DFT results

[HSE06] Ga4AsBi3 in I-42m: E_f = -0.12 eV atom⁻¹
[r2SCAN+D3(BJ)] Ca2Bi2O7 in C2/m, monoclinic, in the Ca2V2O7 lattice: theoretical E_gap = 1.20 eV
[r2SCAN with HSE06 band edges] RbLiMoO4 in Cc, monoclinic, point defect Vac_Rb, Δμ at the growth limit of lowest defect ΔHf (remark: further charges may be stable): formation energy (charge 0, Fermi level at VBM) = 2.31 eV, formation energy (charge -1, Fermi level at VBM) = 3.81 eV
[r2SCAN] Pb3Zr2TiO9 in P3m1: electron effective mass m* = 2.10 m₀
[r2SCAN] Sr2Au3Al4Si in P-4m2, tetragonal: electronic density of states N(EF) with SO coupling = 0.42 per eV per atom
[HSE06] Y2CuZnAs2O2 in P-4m2, tetragonal, neutral point defect Vac_As, 32 atoms per supercell, pure elements as reference (remark: doubtful: it includes the strain energy of another functional's geometry): E_form = 1.30 eV
[revTPSS] ZrTi3Mo6Cr2 in R3m, rhombohedral, in the Hf3ZrMo6Cr2 lattice: density of states within about 0.4 eV of the Fermi energy = 0.749 states/eV per atom
[r2SCAN] Ta5Sb4(001) surface in I4/m, tetragonal, 3.5 Å thin film: average distance from each atom to its closest neighbor = 2.681 Å, distance between the top and bottom atomic planes of the slab = 3.004 Å, shortest nearest-neighbor distance = 2.626 Å
[r2SCAN] YPdAuSi2 in I-4m2, tetragonal: plasma frequency along the a axis = 5.0 eV, ħω_p,c = 6.3 eV
[r2SCAN] VFe4Ir in C2/m, monoclinic (remark: metallic, and in good metals electrons carry most of the heat): K/G = 1.83, speed of longitudinal sound waves = 5.61 km/s, shear sound velocity = 3.15 km/s, average sound velocity = 3.51 km/s, Debye temperature TD = 449 K, minimum lattice thermal conductivity κ_min = 1.2 W/m·K
[r2SCAN] ScMgZrCu in P4mm, tetragonal: spectral width of the hyperbolic regime = 0.00 eV, avg. Im ε_inter for λ from 800 to 2500 nm = 39
[r2SCAN+rVV10] a-Si0.17Te0.56Se0.27 (remark: a learned potential made the glass): specific heat capacity in the harmonic approximation at 500 K = 0.249 J/g·K, specific heat capacity in the harmonic approximation at 600 K = 0.251 J/g·K
[r2SCAN with HSE06 band edges] V3Si contact on Si (001), with Sn segregated at the interface (remark: this method failed its lab check): n-type SBH = 0.52 eV, p-type SBH = 0.60 eV
[LDA] ZnWO4 in I4_1/a, tetragonal: V/N = 10.2 Å3/atom; vs measured: ZnWO4 (P2/c): volume 11.07 Å³/atom (293 K, diffraction)
[r2SCAN] Ag3PO4 in Pmn2_1, orthorhombic: stiffness coefficient c11 = 125 GPa, stiffness coefficient c12 = 60.0 GPa, stiffness coefficient c13 = 63.4 GPa, stiffness coefficient c22 = 106 GPa, stiffness coefficient c23 = 54.9 GPa, stiffness coefficient c33 = 86.3 GPa
[r2SCAN] Ca3Pd2Pt in Cmmm, orthorhombic: optical dielectric constant (real part, 633 nm) = -13, imaginary relative permittivity (2nk) at 633 nm = 10
[r2SCAN] Mn0.75Sc0.25Pd in P4/mmm, random alloy: mean absolute spin magnetic moment within Mn atomic spheres = 4.14 μB, mean absolute spin magnetic moment within Sc atomic spheres = 0.12 μB
[PBEsol] MgHgZnTe3 in Pmm2, orthorhombic: electron effective mass m* = 0.07 m₀
[r2SCAN+U] CaMn2SnO6 in R3, rhombohedral: K/G = 2.21, speed of longitudinal sound waves = 6.75 km/s, shear sound velocity = 3.59 km/s, average sound velocity = 4.01 km/s, Debye temperature TD = 527 K, minimum lattice thermal conductivity κ_min = 1.5 W/m·K
[HSEsol] Cs20As4PoS15F8 in Cm, monoclinic: E_f = -1.52 eV atom⁻¹
[r2SCAN+U+rVV10] HgFeBrF4 in C2/m, monoclinic: theoretical Eg (direct) = 2.28 eV, theoretical fundamental gap including spin–orbit effects = 2.21 eV
[PBEsol] Ca2Rh in Fm-3m: E_f = -0.17 eV atom⁻¹
[r2SCAN+rVV10] CaCuBi2 in P4/nmm: spectral width of the hyperbolic regime = 0.08 eV, avg. Im ε_inter for λ from 800 to 2500 nm = 36
[r2SCAN with HSE06 band edges] YAgMgF6 in P4_2nm, tetragonal, point defect Y_Mg, Δμ at the growth limit of lowest defect ΔHf: formation energy (charge +1, Fermi level at VBM) = -0.27 eV, formation energy (charge 0, Fermi level at VBM) = 3.58 eV, formation energy (charge -1, Fermi level at VBM) = 6.74 eV
[r2SCAN] NaGaH4(010) surface in Cmcm, orthorhombic, terminated by 2 H, with NaGa beneath: outward displacement of the outermost H atoms relative to the slab centre = -0.01 Å
[r2SCAN] YPt2GaGe in P4/nmm: Y 4d PDOS per atom integrated over occupied states = 2.0, band center ε_4d − EF of occupied Y states = -2.74 eV, Pt 5d PDOS per atom integrated over occupied states = 9.0, band center ε_5d − EF of occupied Pt states = -3.96 eV, Ga 4s PDOS per atom integrated over occupied states = 1.1, band center ε_4s − EF of occupied Ga states = -7.07 eV
[r2SCAN] Sr2IrZn3Ga4 in P-4m2, tetragonal: perceptual lightness L* = 81, color coordinate a* = 5, CIELAB b* (+ yellow, − blue) = 9, chroma C* = 10
[r2SCAN] TiNiSi-type MnCoGe: average energy of a set of vacancies = 1.27 eV
[r2SCAN] Sc2MgPd2 in Immm, orthorhombic: density of states at the Fermi level = 0.74 per eV per atom
[r2SCAN] Cu2MgSnS4 in I-42m, tetragonal: vibrational free energy at 50 K = 38 meV atom⁻¹, vibrational free energy at 100 K = 34 meV atom⁻¹, vibrational free energy at 200 K = 16 meV atom⁻¹, vibrational free energy at 298 K = -11 meV atom⁻¹, vibrational free energy at 600 K = -137 meV atom⁻¹, vibrational free energy at 1000 K = -362 meV atom⁻¹
[r2SCAN+rVV10] TiC (100)/1L-arsenene contact: unrelaxed work of separation W_sep = 0.634 J m⁻², equilibrium interlayer distance deq = 2.763 Å, WF of the contact = 4.595 eV, vacuum level shift on adding the 2D layer = -0.292 eV
[r2SCAN+U] SrFe3(P2O7)2 in P2_1/c, monoclinic: square root of the a-axis mean-square displacement of P at 298 K = 0.068 Å, rms displacement of P along the b axis at 298 K = 0.071 Å, root-mean-square displacement of phosphorus along the c axis at 298 K = 0.066 Å, square root of the a-axis mean-square displacement of O at 298 K = 0.089 Å, rms displacement of O along the b axis at 298 K = 0.090 Å, root-mean-square displacement of oxygen along the c axis at 298 K = 0.089 Å